* Sc$_{10}$B$_{2}$Br$_{15}$ (No. 2): DFT (r2SCAN) average volume per atom 24.7 A^3/atom
* ordered Sr$_{0.75}$Ca$_{0.25}$S (No. 221): DFT (r2SCAN) lowest zone-center optical phonon frequency (negative if imaginary) 87.66 cm-1, relative permittivity ε$_{r}$ (electronic contribution, averaged over directions) 4.350, static refractive index n(0) averaged over directions 2.086, birefringence (n$_{e}$ − n$_{o}$) 0.000
* TmPdGa$_{2}$ (No. 63): DFT (r2SCAN) average volume per atom 17.8 A^3/atom; vs lab value: volume = 17.85 Å³/atom (diffraction)
* YPd$_{6}$Si$_{4}$ (No. 187): DFT (r2SCAN) (remark: metallic, and in good metals electrons carry most of the heat) B/G 3.03, longitudinal speed of sound 5.47 km/s, S-wave velocity V$_{S}$ 2.62 km/s, average acoustic velocity 2.94 km/s, Debye temperature 353 K, minimum lattice thermal conductivity 0.97 W/m-K
* Ba$_{2}$LuO$_{4}$ (No. 139): hybrid DFT (HSE06) calculated E$_{gap}$ 0.22 eV
* CsVS$_{3}$ (No. 20): DFT (r2SCAN) formation enthalpy -1.18 eV/atom
* Sc$_{3}$AsTe (No. 11): DFT (r2SCAN) density of states at the Fermi level 0.54 per eV per atom
* spinel ZnCo$_{2}$O$_{4}$, for T = 600 K: r2SCAN+U phonon thermal conductivity (κ$_{ph}$) 26 W/m-K, isotopically pure κ$_{ph}$ 26 W/m-K, lattice thermal conductivity κ$_{L}$ for 100 nm grains 14 W/m-K, lattice thermal diffusivity α$_{L}$ 6.5 mm²/s, ρc_v 3.97 MJ/(m³ K), mode-heat-capacity-weighted average anharmonic linewidth as a percentage of frequency 0.77
* AgNbTe$_{2}$ (No. 8): r2SCAN+rVV10 CIE L* 69, CIELAB a* 0.00, CIELAB b* -2, chroma C* 2
* Sc4Pt3In (R-3m): OFR2 formation enthalpy -1.05 eV/atom
* Rb3NaRu2O8 (P-3m1): DFT (r2SCAN) incompressibility 30 GPa
* Fr$_{2}$CaSnCl$_{6}$ (No. 225): r2SCAN+rVV10 frequency of the uppermost Cl NQR line 5.94 MHz
* Ge2Te3 (P-31m): Boltzmann equation in the hybrid HSE06+D3 (remark: without scattering by electrons) κ$_{L}$ anisotropy (max/min) at 300 K from the HSE06 phonon BTE 1.38, lowest directional lattice thermal conductivity at 300 K from the Boltzmann transport equation with HSE06 1.55 W/m-K, orientationally averaged κ$_{ph}$ at T = 300 K from the BTE with HSE06 force constants 1.93 W/m-K, average lattice thermal conductivity at 300 K for a grain size of 20 nm (HSE06) 0.957 W/m-K
* CsN3O4 (Pca21), (100) surface, ending in O over Cs and N, from the bulk band edges: hybrid DFT (HSE06) surface electron affinity 2.76 eV
* amorphous Fe45B30Co25: DFT (r2SCAN) (remark: a learned potential made the glass) harmonic c$_{V}$ at 500 K 0.535 J/g·K, harmonic c$_{V}$ at 600 K 0.547 J/g·K
* MnRh$_{2}$Pt (No. 123): DFT (r2SCAN) closest Mn–Rh contact distance 2.71 Å, closest Rh–Pt contact distance 2.71 Å